{"formula": "monoclinic InGaAl2O6", "sg": "#8", "case": "biaxially strained by -0.5% in the (001) plane", "xc": "LDA", "hole conductivity effective mass (directional harmonic mean) [m_e]": 1.081, "strain energy E_s [meV per atom]": 0.344, "average in-plane stress (tensile positive) [GPa]": -0.817}
{"formula": "hexagonal AlIn2GaO6", "sg": "#187", "xc": "PBE", "remark": "doubtful", "hole conductivity effective mass (directional harmonic mean) [m_e]": 1.914}
{"formula": "zinc-blende AlSb", "case": "shear strain of +3.6% between the [001] and [110] directions", "measured": "unstrained AlSb (F-43m): hole mass = 0.39 m_e", "xc": "mBJ", "hole conductivity effective mass (directional harmonic mean) [m_e]": 0.239}
{"formula": "stishovite (SiO2)", "sg": "#136", "measured": "shear modulus = 220.3 GPa (single crystal, Hill average of measured single-crystal constants), Young's modulus = 531 GPa (ultrasonic sound velocities), C11 = 453 GPa (stishovite (rutile structure), 298 K), C12 = 211 GPa (stishovite (rutile structure), 298 K), C13 = 192 GPa (single crystal, Brillouin scattering)", "xc": "PBEsol", "hole conductivity effective mass (directional harmonic mean) [m_e]": 1.223, "G_H [GPa]": 211.3, "E_Hill [GPa]": 511.4, "elastic stiffness constant C11 [GPa]": 424.8, "elastic stiffness constant C12 [GPa]": 199.9, "elastic stiffness constant C13 [GPa]": 184.3}
{"formula": "tetragonal In2AlP2Sb", "sg": "#119", "xc": "PBEsol", "hole conductivity effective mass (directional harmonic mean) [m_e]": 0.116, "G_H [GPa]": 28.60, "E_Hill [GPa]": 74.43, "elastic stiffness constant C11 [GPa]": 111.8, "elastic stiffness constant C12 [GPa]": 30.48}
{"formula": "anatase TiO2", "sg": "I41/amd", "case": "at 5 GPa", "measured": "TiO2 (anatase, I41/amd) at ambient pressure: hole mass = 0.8 m_e (298 K)", "xc": "LDA", "hole conductivity effective mass (directional harmonic mean) [m_e]": 1.318}
{"formula": "rock-salt SrS", "sg": "#225", "xc": "PW91", "hole conductivity effective mass (directional harmonic mean) [m_e]": 0.522}
{"formula": "trigonal CaMg2Sb2", "sg": "#164", "case": "biaxially strained by -1.5% in the (0001) plane", "xc": "PBEsol", "hole conductivity effective mass (directional harmonic mean) [m_e]": 0.224, "strain energy E_s [meV per atom]": 3.988, "average in-plane stress (tensile positive) [GPa]": -1.542}
{"formula": "rhombohedral GaBAsSb", "sg": "#160", "xc": "PBEsol", "hole conductivity effective mass (directional harmonic mean) [m_e]": 0.149, "G_H [GPa]": 58.28, "E_Hill [GPa]": 141.7, "elastic stiffness constant C11 [GPa]": 169.1, "elastic stiffness constant C12 [GPa]": 42.15}
{"formula": "cubic CsRbCd2F6", "sg": "#225", "case": "+2% uniaxial strain parallel to [111]", "xc": "PBE", "remark": "doubtful", "hole conductivity effective mass (directional harmonic mean) [m_e]": 1.023}
{"formula": "wurtzite MgO", "xc": "r2SCAN", "hole conductivity effective mass (directional harmonic mean) [m_e]": 1.079}
{"formula": "monoclinic ordered Ge0.5Sn2.5N4", "sg": "#6", "xc": "rev-vdW-DF2", "remark": "doubtful", "hole conductivity effective mass (directional harmonic mean) [m_e]": 2.103}
{"formula": "InBN2", "sg": "P-4m2", "xc": "r2SCAN", "hole conductivity effective mass (directional harmonic mean) [m_e]": 0.351}
{"formula": "BaSrHfZrO6", "sg": "F-43m", "case": "1 + 1 superlattice", "xc": "PBEsol", "remark": "doubtful", "hole conductivity effective mass (directional harmonic mean) [m_e]": 1.192}
{"formula": "zircon-type HfSiO4", "case": "under an applied pressure of 6 GPa", "xc": "PBE", "remark": "doubtful", "hole conductivity effective mass (directional harmonic mean) [m_e]": 2.359}
{"formula": "hexagonal ScAgO2", "sg": "#194", "xc": "LDA", "hole conductivity effective mass (directional harmonic mean) [m_e]": 1.393}